{"compound": "ZnAs", "space_group": "Pbca, #61", "method": "r2SCAN+D3", "computed VBM–CBM gap [eV]": 0.63, "lab value": "band gap = 0.9 eV (diffuse reflectance)"}
{"compound": "Al2GaN3", "space_group": "Immm", "method": "evGW0@r2SCAN", "computed VBM–CBM gap [eV]": 4.52, "lab value": "Al2GaN3 (alloy, P63mc): band gap = 4.87 eV (film, optical transmittance and reflectance)"}
{"compound": "GaZn2Ag", "space_group": "R3m, #160", "system": "shear strain of +3.38% between the [1-100] and [11-20] directions", "method": "HISS", "computed VBM–CBM gap [eV]": 0.00}
{"compound": "AlBiBa2Te5", "space_group": "Cmc2_1, #36", "method": "HSE06 hybrid DFT", "computed VBM–CBM gap [eV]": 1.78}